Simulation summary

rhombohedral Mn2CuBe7Al2 (R-3m, no. 166) was studied in DFT-PBEsol, where its cell volume per atom equals 9 Å^3/atom.
Within r2SCAN+rVV10, monoclinic K2SbBr5 (C2, no. 5) is found to have a cell volume per atom of 40 Å^3/atom.
orthorhombic KEuPSe4 (Pnma, no. 62) was studied in r2SCAN+rVV10, where its cell volume per atom equals 29 Å^3/atom. When it is measured, the volume is 30.28 Å³/atom (170 K, diffraction).
NiAgCu2 (P2/m) (-1% biaxial strain in the (100) plane) was studied in DFT-PBEsol, where its cell volume per atom equals 12 Å^3/atom.
monoclinic In6S7 (P2_1/m, no. 11) (-2.25% biaxial strain in the (010) plane) was studied in DFT-r2SCAN, where its cell volume per atom equals 23 Å^3/atom. Experiment gives unstrained In6S7 (P21/m) a volume of 22.86 Å³/atom (diffraction).
monoclinic CaIn2S3O (Cm, no. 8) was studied in DFT-PBEsol, where its cell volume per atom equals 21 Å^3/atom.
Pr2MgGe3 (Pnma) was studied in DFT-r2SCAN, where its cell volume per atom equals 24 Å^3/atom.
Within DFT-r2SCAN, ErMgAg (P-62m) is found to have a cell volume per atom of 23 Å^3/atom.
orthorhombic VF2 (Pnma, no. 62) was studied in r2SCAN+U, where its cell volume per atom equals 13 Å^3/atom. In experiments on VF2 (P42/mnm), the volume is 12.44 Å³/atom (diffraction).
monoclinic Ge5Se6 (C2/m, no. 12) was studied in DFT-r2SCAN, where its cell volume per atom equals 23 Å^3/atom.
Within DFT-r2SCAN, tetragonal Pd5SbAs (P4/mmm, no. 123) is found to have a cell volume per atom of 16 Å^3/atom. Measurements on Pd5SbAs (Fd-3m) find a volume of 16.53 Å³/atom (diffraction).
orthorhombic HfCuAl (Imm2, no. 44) was studied in DFT-r2SCAN, where its cell volume per atom equals 16 Å^3/atom.
Within r2SCAN+rVV10, rhombohedral PbPuCl6 (R-3, no. 148) is found to have a cell volume per atom of 29 Å^3/atom.
hexagonal Ti4C2SbTe (P-6m2, no. 187) was studied in DFT-r2SCAN, where its cell volume per atom equals 15 Å^3/atom.
trigonal Cs2RbSb2Cl9 (P-3m1, no. 164) was studied in r2SCAN+rVV10, where its cell volume per atom equals 32 Å^3/atom.
tetragonal MoNi3Al2 (P4/mmm, no. 123) was studied in HSE12, where its cell volume per atom equals 12 Å^3/atom.
Within DFT-PBEsol, monoclinic HfZr2NiSi4 (Pm, no. 6) is found to have a cell volume per atom of 16 Å^3/atom.
Within rev-vdW-DF2, Ruddlesden-Popper Ba2SnO4 (I4/mmm) (-1.6% biaxial strain in the (001) plane) is found to have a cell volume per atom of 16 Å^3/atom. Measurements on unstrained Ba2SnO4 (I4/mmm) find a volume of 16.17 Å³/atom (diffraction).
Within r2SCAN+rVV10, orthorhombic LiBaNdS3 (Pnma, no. 62) is found to have a cell volume per atom of 25 Å^3/atom.
Within DFT-r2SCAN, Li3TeS3Br (R3m) is found to have a cell volume per atom of 24 Å^3/atom.
WRu2Ni (P4/mmm) (-1% uniaxial strain along [001]) was studied in DFT-PBEsol, where its cell volume per atom equals 13 Å^3/atom.
Within DFT-r2SCAN, hexagonal LaHgGa (P6_3mc, no. 186) is found to have a cell volume per atom of 25 Å^3/atom.
monoclinic MgIBr (P2_1/m, no. 11) was studied in r2SCAN+rVV10, where its cell volume per atom equals 31 Å^3/atom.
Within DFT-HSE06, tetragonal YNb2Ni2 (I4/mmm, no. 139) is found to have a cell volume per atom of 18 Å^3/atom.